r²SCAN predicts that Hf6N [P-31m, no. 162] has an energy above the convex hull of 11 meV per atom, a cohesive energy of 6.74 eV per atom, a N(EF) of 0.66 per eV per atom, a γ_band of 10.92 mJ/(mol K²), a D_calc of 13.1 g cm⁻³ and a spin-orbit-corrected formation energy per atom of -0.602 eV per atom.
r²SCAN predicts that Ti5Ir6In [Cmmm, no. 65] has an energy above the convex hull of 37 meV per atom, a cohesive energy of 6.56 eV per atom, a N(EF) of 0.57 per eV per atom, a γ_band of 16.1 mJ/(mol K²), a D_calc of 13.73 g cm⁻³ and a spin-orbit-corrected formation energy per atom of -0.830 eV per atom.
r²SCAN gives Ti6Ni5Ir [C2/m] an energy above the convex hull of 34 meV per atom, a cohesive energy of 5.35 eV per atom, a N(EF) of 0.67 per eV per atom, a γ_band of 19.0 mJ/(mol K²), a D_calc of 7.84 g cm⁻³ and a spin-orbit-corrected formation energy per atom of -0.472 eV per atom.
r²SCAN predicts that Ca7Rh2Au2 [Imm2, no. 44] has an energy above the convex hull of 28 meV per atom, a cohesive energy of 3.45 eV per atom, a N(EF) of 0.40 per eV per atom, a γ_band of 10.2 mJ/(mol K²), a D_calc of 5.01 g cm⁻³ and a spin-orbit-corrected formation energy per atom of -0.510 eV per atom.
r²SCAN predicts that Nb3VW4 [P4/mmm] has an energy above the convex hull of 49 meV per atom, a cohesive energy of 7.00 eV per atom, a N(EF) of 0.65 per eV per atom, a γ_band of 12.32 mJ/(mol K²), a D_calc of 13.62 g cm⁻³ and a spin-orbit-corrected formation energy per atom of -0.012 eV per atom.
r²SCAN predicts that SrAg3Zn2 [Cmcm, no. 63] has an energy above the convex hull of 10 meV per atom, a cohesive energy of 2.44 eV per atom, a N(EF) of 0.38 per eV per atom, a γ_band of 5.46 mJ/(mol K²) and a D_calc of 7.17 g cm⁻³.
r²SCAN gives Sr2Au4Zn3Ge [P-4m2] an energy above the convex hull of 34 meV per atom, a cohesive energy of 3.10 eV per atom, a N(EF) of 0.33 per eV per atom, a γ_band of 7.7 mJ/(mol K²), a D_calc of 9.62 g cm⁻³ and a spin-orbit-corrected formation energy per atom of -0.559 eV per atom.
r²SCAN gives Sc5In3 [Cmmm, no. 65] an energy above the convex hull of 59 meV per atom, a cohesive energy of 3.85 eV per atom, a N(EF) of 0.63 per eV per atom, a γ_band of 11.92 mJ/(mol K²) and a D_calc of 5.14 g cm⁻³.
r²SCAN predicts that Fe3CoAs8 [P2/m, no. 10] has an energy above the convex hull of 6 meV per atom, a cohesive energy of 3.65 eV per atom, a N(EF) of 0.12 per eV per atom, a γ_band of 3.5 mJ/(mol K²) and a D_calc of 7.48 g cm⁻³.
r²SCAN predicts that La3IrIn [Cm, no. 8] has an energy above the convex hull of 53 meV per atom, a cohesive energy of 4.89 eV per atom, a N(EF) of 0.74 per eV per atom, a γ_band of 8.70 mJ/(mol K²), a D_calc of 8.01 g cm⁻³ and a spin-orbit-corrected formation energy per atom of -0.617 eV per atom.
r²SCAN predicts that La2Ni3Ir [R-3m, no. 166] has an energy above the convex hull of 20 meV per atom, a cohesive energy of 5.25 eV per atom, a N(EF) of 0.71 per eV per atom, a γ_band of 10.08 mJ/(mol K²), a D_calc of 10.57 g cm⁻³ and a spin-orbit-corrected formation energy per atom of -0.421 eV per atom.
r²SCAN gives SrAu2Ga5 [C2/m] an energy above the convex hull of 68 meV per atom, a cohesive energy of 3.24 eV per atom, a N(EF) of 0.28 per eV per atom, a γ_band of 5.20 mJ/(mol K²), a D_calc of 8.59 g cm⁻³ and a spin-orbit-corrected formation energy per atom of -0.400 eV per atom.
r²SCAN predicts that Ti6MoSb2 [P-62m] has an energy above the convex hull of 105 meV per atom, a cohesive energy of 4.62 eV per atom, a N(EF) of 0.82 per eV per atom, a γ_band of 17.28 mJ/(mol K²), a D_calc of 6.37 g cm⁻³ and a spin-orbit-corrected formation energy per atom of -0.306 eV per atom.
r2SCAN+rVV10 predicts that La6Co2Rh [P-31m] has an energy above the convex hull of 117 meV per atom, a cohesive energy of 4.69 eV per atom, a N(EF) of 1.02 per eV per atom, a γ_band of 21.69 mJ/(mol K²) and a D_calc of 6.22 g cm⁻³.
r²SCAN predicts that AgZnAl2 [P4mm, no. 99] has an energy above the convex hull of 45 meV per atom, a cohesive energy of 2.87 eV per atom, a N(EF) of 0.35 per eV per atom, a γ_band of 3.28 mJ/(mol K²) and a D_calc of 5.94 g cm⁻³.
r²SCAN predicts that La2Co3 [Fdd2, no. 43] has an energy above the convex hull of 112 meV per atom, a cohesive energy of 4.35 eV per atom, a N(EF) of 0.46 per eV per atom, a γ_band of 5.40 mJ/(mol K²) and a D_calc of 7.48 g cm⁻³.
r²SCAN gives SrCoPdGe2 [I-4m2] an energy above the convex hull of 26 meV per atom, a cohesive energy of 4.21 eV per atom, a N(EF) of 0.36 per eV per atom, a γ_band of 4.30 mJ/(mol K²) and a D_calc of 6.97 g cm⁻³.
r²SCAN gives Mn2FeCo2IrAl2 [P-4m2] an energy above the convex hull of 129 meV per atom, a cohesive energy of 4.73 eV per atom, a N(EF) of 0.46 per eV per atom, a γ_band of 8.72 mJ/(mol K²), a D_calc of 8.86 g cm⁻³ and a spin-orbit-corrected formation energy per atom of -0.371 eV per atom.
r2SCAN+U gives Ba2CoIr3O12 [C2/m, no. 12] an energy above the convex hull of 70 meV per atom, a N(EF) of 0.45 per eV per atom, a γ_band of 18.9 mJ/(mol K²), a D_calc of 7.60 g cm⁻³ and a spin-orbit-corrected formation energy per atom of -1.466 eV per atom.
r²SCAN gives MgAgAu4Zn2 [R-3m, no. 166] an energy above the convex hull of 28 meV per atom, a cohesive energy of 2.93 eV per atom, a N(EF) of 0.25 per eV per atom, a γ_band of 4.72 mJ/(mol K²), a D_calc of 13.2 g cm⁻³ and a spin-orbit-corrected formation energy per atom of -0.275 eV per atom.
r²SCAN gives YIr3Al2 [P6/mmm, no. 191] an energy above the convex hull of 100 meV per atom, a cohesive energy of 6.36 eV per atom, a N(EF) of 0.51 per eV per atom, a γ_band of 7.14 mJ/(mol K²), a D_calc of 11.82 g cm⁻³ and a spin-orbit-corrected formation energy per atom of -0.901 eV per atom.
r²SCAN predicts that Li2CuUSe4 [P2/m, no. 10] has an energy above the convex hull of 76 meV per atom, a cohesive energy of 3.95 eV per atom, a N(EF) of 0.34 per eV per atom, a γ_band of 6.40 mJ/(mol K²), a D_calc of 6.19 g cm⁻³ and a spin-orbit-corrected formation energy per atom of -1.139 eV per atom.
r²SCAN predicts that Ti3N [R-3c] has an energy above the convex hull of 27 meV per atom, a cohesive energy of 5.78 eV per atom, a N(EF) of 0.75 per eV per atom, a γ_band of 7.08 mJ/(mol K²) and a D_calc of 4.75 g cm⁻³.
r²SCAN gives LaGe [Pnma, no. 62] an energy above the convex hull of 14 meV per atom, a cohesive energy of 4.83 eV per atom, a N(EF) of 0.74 per eV per atom, a γ_band of 3.50 mJ/(mol K²) and a D_calc of 6.51 g cm⁻³. Experiment gives it a Sommerfeld coefficient of 5 mJ/(mol K²) (from the heat capacity, on a single crystal).
r²SCAN gives Zr3Rh2IrGa3 [P-62m, no. 189] an energy above the convex hull of 27 meV per atom, a cohesive energy of 5.74 eV per atom, a N(EF) of 0.53 per eV per atom, a γ_band of 11.25 mJ/(mol K²), a D_calc of 9.55 g cm⁻³ and a spin-orbit-corrected formation energy per atom of -0.891 eV per atom.
r²SCAN predicts that NbCuZn [P21/m] has an energy above the convex hull of 108 meV per atom, a cohesive energy of 3.95 eV per atom, a N(EF) of 0.52 per eV per atom, a γ_band of 3.66 mJ/(mol K²) and a D_calc of 8.48 g cm⁻³.
r²SCAN predicts that SrNbO3 [R-3c, no. 167] has an energy above the convex hull of 2 meV per atom, a cohesive energy of 6.44 eV per atom, a N(EF) of 0.25 per eV per atom, a γ_band of 2.95 mJ/(mol K²) and a D_calc of 5.79 g cm⁻³.
r2SCAN+rVV10 gives Ba4SbS2 [Cmcm, no. 63] an energy above the convex hull of 53 meV per atom, a cohesive energy of 4.38 eV per atom, a N(EF) of 0.09 per eV per atom, a γ_band of 1.54 mJ/(mol K²), a D_calc of 4.55 g cm⁻³ and a spin-orbit-corrected formation energy per atom of -1.828 eV per atom.
r²SCAN gives SmCuGa3 [I4mm, no. 107] an energy above the convex hull of 0.0 meV per atom, a N(EF) of 0.25 per eV per atom, a γ_band of 2.90 mJ/(mol K²) and a D_calc of 7.81 g cm⁻³.
r²SCAN gives Sr4PdZn [C2/c, no. 15] an energy above the convex hull of 67 meV per atom, a cohesive energy of 2.37 eV per atom, a N(EF) of 0.72 per eV per atom, a γ_band of 10.20 mJ/(mol K²) and a D_calc of 3.91 g cm⁻³.
r²SCAN predicts that CoPdGe4 [R-3m] has an energy above the convex hull of 101 meV per atom, a cohesive energy of 4.13 eV per atom, a N(EF) of 0.31 per eV per atom, a γ_band of 4.44 mJ/(mol K²) and a D_calc of 7.75 g cm⁻³.
r²SCAN gives CuAgGa2 [R3m, no. 160] an energy above the convex hull of 111 meV per atom, a cohesive energy of 3.07 eV per atom, a N(EF) of 0.30 per eV per atom, a γ_band of 2.88 mJ/(mol K²) and a D_calc of 8.40 g cm⁻³.